Crystal	Symmetry	System	Method	Result	measured
ClCs2GeI3	Cmc21, no. 36	-	a learned potential, harmonic, at constant volume, on a structure that the potential relaxed and DFT didn't	harmonic heat capacity at 298 K by a learned potential 171.5 J/(mol K)	-
As2Ta	I4/mmm, no. 139	-	DFT (PBEsol)	298.15 K entropy 105.15 J/(mol K)	-
Ga3GeH3Si2Sr3	R3, no. 146	-	PET-OMAD-S (machine-learned potential)	average linear CTE at 300 K 18.42 ppm/K; Grüneisen parameter at 300 K 1.503; Cp (300 K) 234.5 J/(mol K); 298.15 K entropy 326.4 J/(mol K)	-
rock-salt ZrC	Fm-3m	-	DFT (PBE)	average linear CTE at 300 K 5.925 ppm/K; Grüneisen parameter at 300 K 1.628; Cp (300 K) 38.54 J/(mol K); 298.15 K entropy 34.32 J/(mol K)	linear thermal expansion coefficient = 6.93 10⁻⁶/K (293 to 1273 K, push-rod dilatometry), heat capacity = 37.9 J/(mol K) (298 K), standard entropy = 33.3 J/(mol K) (cubic, 298 K)
ILaLi2Se2	P-3m1, no. 164	-	PBEsol, quasi-harmonic to first order, at constant pressure, with the electrons' part, if any	PBEsol specific heat at constant pressure at 300 K 153.0 J/(mol K)	-
AlO8Pt2Ta	Imm2, no. 44	-	r2SCAN, quasi-harmonic to first order, at constant pressure, with the electrons' part, if any	heat capacity at constant pressure at 300 K (r2SCAN) 214 J/(mol K)	-
As2In3N	I-4m2, no. 119	-	DFT (PBEsol)	lowest zone-center optical phonon frequency (negative if imaginary) 39.33 cm-1; average linear CTE at 300 K 5.255 ppm/K; Grüneisen parameter at 300 K 0.692; Cp (300 K) 138.12 J/(mol K); 298.15 K entropy 209.76 J/(mol K)	-
L12 TaRh3	Pm-3m	-	DFT (PBEsol)	average linear CTE at 300 K 7.077 ppm/K; Grüneisen parameter at 300 K 2.239; Cp (300 K) 96.96 J/(mol K); 298.15 K entropy 127.08 J/(mol K)	-
NaNbSe2	P63/mmc, no. 194	-	r2SCAN+rVV10, quasi-harmonic to first order, at constant pressure	heat capacity at constant pressure at 300 K (r2SCAN) 94.4 J/(mol K)	-
SbTeTi6	Pm-3, no. 200	-	PET-OMAD, quasi-harmonic to first order, at constant pressure (on a structure that the potential relaxed and DFT didn't)	constant-pressure heat capacity at 300 K from a machine-learning potential 191.2 J/(mol K)	-
Cu2ScY	Fm-3m, no. 225	-	DFT (PBE)	average linear CTE at 300 K 13.92 ppm/K; Grüneisen parameter at 300 K 1.541; Cp (300 K) 100.56 J/(mol K); 298.15 K entropy 165.96 J/(mol K)	-
CTa	P63/mmc, no. 194	-	PBEsol with the coupling to phonons	γ 1.29 mJ/(mol K²)	CTa (Fm-3m): Sommerfeld coefficient = 3.2 mJ/(mol K²) (nearly stoichiometric, composition closest to 1:1)
AlSb	F-43m, no. 216	-	PET-OMAD-S (machine-learned potential)	average linear CTE at 300 K 2.601 ppm/K; Grüneisen parameter at 300 K 0.300; Cp (300 K) 45.50 J/(mol K); 298.15 K entropy 65.12 J/(mol K)	linear thermal expansion coefficient = 4.2 10⁻⁶/K (300 K), Grüneisen parameter = 0.6 (high-temperature value, thermal expansion), heat capacity = 10.92 cal/(mol K) (273.15 K), standard entropy = 15.36 cal/(mol K) (298 K)
Nb	Im-3m, no. 229	-	DFT (PBEsol)	average linear CTE at 300 K 7.320 ppm/K; Grüneisen parameter at 300 K 1.713; Cp (300 K) 25.07 J/(mol K); 298.15 K entropy 35.56 J/(mol K)	linear thermal expansion coefficient = 7.2 10⁻⁶/K, Grüneisen parameter = 1.68 (at normal volume (V/V0 = 1)), heat capacity = 24.6 J/(mol K) (bcc), standard entropy = 36.4 J/(mol K) (298.15 K, evaluated compilation)
F3OPa	Cc, no. 9	-	r2SCAN+rVV10, harmonic	r2SCAN-calculated energy of zero-point motion 49.5 meV per atom; r²SCAN-calculated S_vib at 298 K 122.0 J/(mol K); harmonic heat capacity CV at 298 K (r2SCAN) 106.5 J/(mol K)	-
NaPd2In	I4/mmm	-	PBEsol, quasi-harmonic to first order, at constant pressure, with the electrons' part, if any	PBEsol specific heat at constant pressure at 300 K 99.2 J/(mol K)	-
Gd2H6Os	Fm-3m, no. 225	element: H	a learned potential, harmonic, on a structure that the potential relaxed and DFT didn't	first phononic band gap edge ratio from a machine-learned interatomic potential (upper/lower, 1 when there is no gap) 3.74; EZP (ML potential) 136.4 meV per atom; vibrational entropy at 298 K by a learned potential 152.1 J/(mol K); hydrogen phonon band centre from a machine-learned interatomic potential 1049 cm-1; one-dimensional root-mean-square displacement of hydrogen at 298 K (MLIP) 0.160 Å	-
FeNbP	Pnma, no. 62	-	a learned potential, harmonic, on a structure that the potential relaxed and DFT didn't	first phononic band gap edge ratio from a machine-learned interatomic potential (upper/lower, 1 when there is no gap) 1.2; EZP (ML potential) 51.2 meV per atom; vibrational entropy at 298 K by a learned potential 65.4 J/(mol K)	-
ordered Ba0.25Sr0.75O	Pm-3m, no. 221	-	DFT (PBEsol)	average linear CTE at 300 K 14.10 ppm/K; Grüneisen parameter at 300 K 1.771; Cp (300 K) 46.74 J/(mol K); 298.15 K entropy 61.02 J/(mol K)	-
B2 MgTl	-	-	DFT (PBEsol)	average linear CTE at 300 K 28.61 ppm/K; Grüneisen parameter at 300 K 1.961; Cp (300 K) 51.72 J/(mol K); 298.15 K entropy 97.48 J/(mol K)	-
Ag2S6SeV3	P-62m, no. 189	-	PBEsol+DMFT at 600 K with a fixed double counting	proportion of states on the magnetic ions at the poorer edge of the DMFT band gap, defined as 0 if the gap is absent or set by a broad band 0.0 %; electronic heat capacity coefficient by DMFT 18 mJ/(mol K²)	-
Ni3Pt3SnTe2	I4mm, no. 107	-	a learned potential, harmonic, on a structure that the potential relaxed and DFT didn't	first phononic band gap edge ratio from a machine-learned interatomic potential (upper/lower, 1 when there is no gap) 1; EZP (ML potential) 24.9 meV per atom; vibrational entropy at 298 K by a learned potential 350.1 J/(mol K)	-
L12 Al3Hf	-	-	PET-OMAD, quasi-harmonic to first order, at constant pressure (on a structure that the potential relaxed and DFT didn't)	constant-pressure heat capacity at 300 K from a machine-learning potential 96.0 J/(mol K)	-
AlIn2N3	P-3m1, no. 164	-	DFT (PBEsol)	298.15 K entropy 120.60 J/(mol K)	-